Computed values

1. K3Sb2 (space group No. 15), (110) slab, 19.3 Å film: r2SCAN+rVV10 density of states within about 0.2 eV of the Fermi level 0.479 states/eV per atom
2. Sr2MgGeO5 (space group No. 46): DFT-HSE06 calculated least direct gap 2.86 eV
3. C7H3NO4Pb (space group No. 14): r2SCAN+rVV10 bulk over shear modulus 3.15, longitudinal sound speed 3.20 km/s, transverse sound speed 1.51 km/s, mean sound speed 1.70 km/s, Debye temperature 225 K, minimum lattice thermal conductivity 0.69 W/(m K)
4. CuAsTe2 (space group Pnma): r2SCAN+rVV10 electrons per atom (filled shells, Te 5s) 1.8, band centre from the valence band top (filled shells, Te 5s) -11.62 eV, electrons per atom (filled shells, Te 5p) 4.3, band centre from the valence band top (filled shells, Te 5p) -3.28 eV
5. Ba5Si3F (space group No. 140): DFT-r2SCAN mean Bader charge (Ba) 1.20 e, mean Bader charge (Si) -1.70 e, mean Bader charge (F) -0.89 e
6. I4/mmm In(101) on Cmcm VB(001), fit 4: r2SCAN+rVV10 work of separation 2.42 J/m², shortest distance across 2.33 Å, contact potential -0.00114 eV
7. Ba4Sr5Ca3 (space group No. 2): DFT-r2SCAN density 2.73 g/cm³
8. MnTaV2O8 (space group Cmmm): r2SCAN+U electrons per atom (filled shells, O 2p) 4.9, band centre from the valence band top (filled shells, O 2p) -3.97 eV
9. kiddcreekite Cu6SnWS8, W-on-Sn antisite defect (W_Sn): r2SCAN with HSE06 band edges (remark: further charges may be stable) zero phonon line (hole capture at charge 0) 0.99 eV, relaxation energy (hole capture at charge 0) 0.08 eV, emission peak if radiative (hole capture at charge 0) 0.91 eV, emission width at 300 K (hole capture at charge 0) 0.15 eV
10. Ra2MgPoO6 (space group Fm-3m): r2SCAN + SOC valence spin splitting 0.00 meV, valence spin splitting coefficient α 0.00 eV Å, conduction spin splitting 0.00 meV, conduction spin splitting coefficient α 0.00 eV Å
11. cubic Ag2WO4: DFT-HSE06 calculated band gap 3.4 eV; vs experiment: band gap 3.21 eV (powder, diffuse reflectance)
12. BaCaCuZn4Ge3 (space group No. 115), +1.5% biaxial strain in the (001) plane: PET-OMat-S (machine-learned potential) volume 21 Å³/atom
13. YCrS3 (space group No. 62): DFT-r2SCAN energy above hull 32 meV/atom, cohesive energy 4.99 eV/atom, density 4.33 g/cm³
14. Sc2HfSi2 (space group No. 127): DFT-r2SCAN mean interband ε2 from 800 to 2500 nm 29
15. NbV4W3 (space group No. 47): DFT-r2SCAN resistivity times mean free path along worst axis 7.88 ×10⁻¹⁶ Ω m²
16. AgNiAuF6 (space group No. 163): r2SCAN+U net magnetic moment 0.0 μB/atom
17. Sr2ScAlO5 (space group No. 46), holes: HSE06 + SOC Seebeck coefficient at 300 K (doping 1e+18 per cm³) 602 μV/K, Seebeck coefficient at 300 K (doping 1e+19 per cm³) 404 μV/K, Seebeck coefficient at 300 K (doping 1e+20 per cm³) 215 μV/K, Seebeck coefficient at 300 K (doping 1e+21 per cm³) 74 μV/K
18. Ca2SeTe (space group P4/mmm): B1WC calculated band gap 2.6 eV
19. Rb3LaCl6 (space group R-3): r2SCAN+rVV10 band centre from the valence band top (filled shells, Cl 3p) -0.56 eV
20. Y4ZnSeS2 (space group P2/m): DFT-r2SCAN elastic constant (C11) 130 GPa, elastic constant (C12) 42.4 GPa, elastic constant (C13) 55.0 GPa, elastic constant (C22) 140 GPa, elastic constant (C23) 60.4 GPa, elastic constant (C33) 119 GPa
21. h-YFeO3 (space group No. 185): r2SCAN+U nearest neighbours (Fe–O) 1.92 Å, nearest neighbours (Y–O) 2.26 Å
22. Y2Hf2GeSi (space group No. 99): SOGGA11 density of states within about 0.2 eV of the Fermi level 0.704 states/eV per atom
23. ScBC (space group No. 194), compare: mixture: RPBE volume in RPBE 9.15 Å³ per atom, formation energy in RPBE -0.532 eV per atom
24. NbTe2, ultrathin sheet: HISS calculated gap between filled and empty levels 0.000 eV